DFT results

| Compound | Space group | System | Method | Remark | Result | observed |
|---|---|---|---|---|---|---|
| NbAs2 | C2/m | - | PBEsol | - | bulk modulus 139 GPa | - |
| Re2Li | P63/mmc | - | r2SCAN | - | density 13.98 g/cm³; energy above competing phases 236 meV/atom; cohesive energy 5.32 eV/atom; states at Fermi level 0.38 per eV per atom | - |
| cubic TiH2 | - | - | PBEsol | - | net magnetic moment 0.00 μB per atom | - |
| VPdRb2Br6 | P4/mmm | - | r2SCAN | - | volume 29.3 Å³ per atom | - |
| Na2CuAlSb2 | Ibam | - | r2SCAN+rVV10 | - | density 4.53 g/cm³; energy above competing phases 39 meV/atom; cohesive energy 2.98 eV/atom | - |
| ZnSe2C2N2 | P41212 | - | r2SCAN | - | volume 23.9 Å³ per atom | - |
| antifluorite Rb2Se | Fm-3m | - | PET-OMAD-S (machine-learned potential) | without LO-TO splitting | highest zone-center phonon frequency 100 cm⁻¹ | - |
| CrOF | - | sheet | HSE06 | - | largest spin moment on one atom 2.901 μB | - |
| Ba2CuO4H2 | P21/m | - | r2SCAN | - | largest atomic moment 0.56 μB; magnetisation 0.00 T; lead of parallel spins over the best other order -5 meV per magnetic atom | - |
| FeUSi2 | Pnma | - | r2SCAN | - | density 8.93 g/cm³; cohesive energy 5.31 eV/atom; states at Fermi level 0.29 per eV per atom | - |
| Ba2BiSbO6 | R-3 | - | r2SCAN | - | formation energy -2.24 eV per atom | - |
| In2ZrSc3N2 | P3m1 | - | r2SCAN, from the Fermi surface | - | mean plasma frequency 3.86 eV | - |
| NaSr | Pm-3m | - | r2SCAN | - | resistivity at 300 K 5.2 μΩ cm | - |
| NbCsN2 | Fd-3m | - | HSE06 | - | calculated band gap 2.56 eV | - |
| BiAgP2S6 | P312 | - | DD-r2SCANH with spin-orbit coupling | - | excess of the least direct gap over the band gap by DD-r2SCANH 0.10 eV | - |
| Bi3La2Te3I9 | P31m | - | HSE06+D3 | - | calculated least direct gap 2.03 eV; density 6.04 g/cm³; energy above competing phases 63 meV/atom | - |
| BaSbBr | Pnma | - | r2SCAN+rVV10 | - | formation energy -1.76 eV per atom | - |
| AgNaO2 | C2/m | - | HSE06 | - | formation energy -0.55 eV per atom | - |
| NiCu3P2 | Pn-3m | - | a learned potential, Reuss's bound at 300 K, on a structure that the potential relaxed and DFT didn't | - | Reuss bulk modulus at 300 K by a learned potential 128.1 GPa | - |
| MoTi2CN2 | I4/mmm | - | PET-MAD-S 1.6 (machine-learned potential) | - | lowest optical phonon at the zone centre (negative if imaginary) -25.23 cm⁻¹ | - |
| IrThSb | Pnma | - | r2SCAN | - | volume 22.9 Å³ per atom | - |
| antiperovskite SnSr3O | Pm-3m | - | r2SCAN with spin-orbit coupling | - | inversion energy by r2SCAN (negative if inverted) -0.07 eV | - |
| Ba3Si2As4 | C2/c | - | r2SCAN+rVV10 | - | bulk modulus 43 GPa | - |
| AFI-type AlPO4 | - | - | r2SCAN+rVV10 | - | volume 20.1 Å³ per atom | AlPO4 (P3221): volume 12.88 Å³/atom (298 K, diffraction) |
| α-Ga2O3 | R-3c | - | PBEsol | - | elastic constant C13 130.2 GPa; elastic constant C33 341.2 GPa; elastic constant C44 80.21 GPa; Poisson's ratio (Hill average) 0.311; longitudinal speed of sound in a polycrystal 7.349 km/s; transverse speed of sound in a polycrystal 3.853 km/s | Ga2O3 (C2/m): Poisson's ratio 0.31 (single crystal, resonant ultrasound spectroscopy) |
| HfMgN2 | I41/amd | - | r2SCAN+rVV10 | - | mean electron effective mass 0.28 electron masses | - |
| IrLaGeO | P4/nmm | - | r2SCAN | - | density 9.39 g/cm³; energy above competing phases -48 meV/atom; states at Fermi level 0.19 per eV per atom | - |
| Al2S3 | R-3c | - | PBEsol | - | bulk modulus 103 GPa | - |
| Rh2Os9W4Ta5 | I4/m | - | PBE | - | net magnetic moment 0.00 μB per atom | - |
| Pt3AlAgO8 | R3m | +1% biaxial strain parallel to (0001) | PBE | doubtful | hole mass (harmonic mean over directions) 5.162 m_e | - |
| Ca2Ba3Cl9 | I-4m2 | - | r2SCAN+rVV10 | - | largest atomic moment 0.08 μB; magnetisation 0.03 T; size of the spin polarisation at Fermi level 16 %; lead of parallel spins over the best other order 54.8 meV per magnetic atom | - |
| NaOH | P4/nmm | - | rev-vdW-DF2 | - | formation energy -1.37 eV per atom | NaOH (Cmcm): formation enthalpy -428.02 kJ/mol (298 K) |